DFT results

[PBEsol] alpha-dicobalt silicide, point defect Li_Co (site 1 of 2), on 1 of 16 sublattice sites: ΔE_sub = 0.33 eV
[r2SCAN+rVV10] CsNaHgS2 [Cmme]: me* = 0.51 m0
[r2SCAN+rVV10] Cd4Te3Se [R3m]: energy separation ΔE to the next valence band = 0.00 eV
[r2SCAN] BaAl4Sb2O12 [I4/m], T = 300 K: lattice thermal conductivity along the a axis = 7.7 W m⁻¹ K⁻¹, lattice contribution to the b-axis thermal conductivity = 7.7 W m⁻¹ K⁻¹, lattice thermal conductivity along the c axis = 9.5 W m⁻¹ K⁻¹
[r2SCAN] La5Co2Zn2 [Cmce]: average net Bader charge per La atom = 0.95 e, average net Bader charge per Co atom = -1.33 e, average net Bader charge per Zn atom = -1.05 e
[PBEsol] V2In [I4/mmm], -3% (001) biaxial strain: min. optical phonon freq. at Γ (imag. as negative) = 165.6 cm-1
[r2SCAN+rVV10] RbPbAs [P63mc]: bulk modulus = 26 GPa
[r2SCAN] Sr2CaAmO6 [P21/c]: magnetization = 0.23 T
[rev-vdW-DF2] NaSnAs [P63mc] (remark: without LO-TO splitting): top zone-centre optical mode = 215 cm-1
[r2SCAN+rVV10] Bi2MoO6 [Cmce]: E_f = -1.76 eV per atom
[r2SCAN] TiMoNi14 [P4/mmm]: Bader volume averaged over Ti sites = 8.7 Å3, Bader volume averaged over Mo sites = 12.7 Å3, Bader volume averaged over Ni sites = 11.1 Å3
[r2SCAN and r2SCAN+rVV10] SrAg2SnSe2S2 [C2] (remark: signs depend on the cell's orientation): electro-optical coefficient r63 = -0.18 pm/V, electro-optical coefficient r52 = -0.14 pm/V
[r2SCAN+U and HSE06] CaFe3O5 [Cmcm]: max. polar LO freq. = 710 cm-1
[r2SCAN] K2Na(NH2)3 [P42/m] (remark: without LO-TO splitting): top zone-centre optical mode = 3456 cm-1
[r2SCAN+rVV10] C7H7IO2 [P21]: me* = 4.70 m0
[PBEsol+SOC] PbSn2Se3 [Immm] (remark: doubtful: it includes the strain energy of another functional's geometry): E_f = -0.46 eV per atom
[r2SCAN with HSE06 band edges] TmAgSe2 [P212121], F on Se's site, site 4a at 0.23 0.58 0.73, in the growth that favours it most: formation energy with the Fermi level at midgap = 1.81 eV
[r2SCAN+rVV10 shifted to the HSE06 gap] LiTl2ScCl6 [Fm-3m]: photon energy hν at the 10 per micron onset of direct absorption = 5.63 eV, linear absorption coefficient (direct transitions, 589 nm) = 0.00 per μm, ideal solar cell efficiency for a 0.5 μm thick absorber with direct absorption only = 0.0 %
[r2SCAN+rVV10] C3H9Cl2CuNO2 [P21/c]: net spin moment = 0.06 μB/atom
[r2SCAN+rVV10] Fm-3m Pd(111) on Fm-3m ZrO2(111): shortest interatomic distance across the interface = 2.12 Å, potential step due to the interface dipole = 0.261 eV
[r2SCAN] FeCo2 [P4/mmm]: atomic volume = 11.3 Å³/atom
[r2SCANh] CuMg2AlSe4 [I-42m]: net spin moment = 0.00 μB/atom
[r2SCAN] Cr4RuIr [F-43m]: free-carrier plasma energy without interband screening = 4.63 eV, energy of the lowest-lying plasmon = 10.40 eV, plasmonic figure of merit −ε′/ε″ at 633 nm = 0.06, solar absorptance αs (opaque) = 32 %, daylight transmittance of a 10 nm film = 9 %, mean imaginary part of the interband dielectric function from 800 to 2500 nm = 69
[PBEsol] NbCoSi [F-43m]: hole eff. mass (directional harmonic avg.) = 0.545 m0, Hill-averaged shear modulus GH = 114.1 GPa, Young's modulus (Voigt–Reuss–Hill average) = 289.7 GPa, elastic constant C11 = 363.2 GPa, elastic constant C12 = 132.9 GPa, elastic constant C44 = 113.4 GPa
[r2SCAN] Y2Rh2Sn3 [C2/m]: Re(ε) at 633 nm = 1.7, dielectric loss factor ε″ at 633 nm wavelength = 18
[r2SCAN + spin-orbit coupling] Cu4HfS4 [I-42m], hole carriers: maximum S²σ/τ at 300 K = 21 ×10¹⁰ W/(m K² s), maximum S²σ/τ at 600 K = 43 ×10¹⁰ W/(m K² s), maximum S²σ/τ at 900 K = 51 ×10¹⁰ W/(m K² s)
[HSE06] DyNiBi [F-43m], Te on Bi's site (remark: further charges may be stable; 4f levels left out): ε(0/+) − Ev = 0.29 eV, Ec − ε(0/+) = 0.02 eV
[r2SCAN+rVV10] Bi2InSe4 [R-3m]: free-carrier plasma energy without interband screening = 2.87 eV, energy of the lowest-lying plasmon = 16.24 eV, interband transition threshold = 0.49 eV, solar absorptance αs (opaque) = 55 %, daylight transmittance of a 10 nm film = 29 %, width of the hyperbolic frequency range = 0.00 eV
[MACE-MPA-0 (machine-learned potential)] L12 Fe3Ge, +1% uniaxial strain parallel to [001]: atomic volume = 12.2 Å³/atom; vs observed: unstrained Fe3Ge (P63/mmc): volume = 12.21 Å³/atom (diffraction)
[r2SCAN+rVV10] Sb2SeSI2 [Pm]: electron effective mass along b = 0.22 m0, electron effective mass at 3° from [10−1] = 0.34 m0, electron effective mass at 23° from [101] = 0.77 m0
[PBEsol] ZrTi2Pt3Si3 [P3m1], -2% (0001) biaxial strain: min. optical phonon freq. at Γ (imag. as negative) = 77.26 cm-1, mean electronic dielectric constant ε∞ = 17.57, n_avg (long-wavelength limit, mean over directions) = 4.192
[r2SCAN] NbVGe4 [C2/m]: ε″ (interband, 3 eV) = 23, ε″ (interband, 5 eV) = 17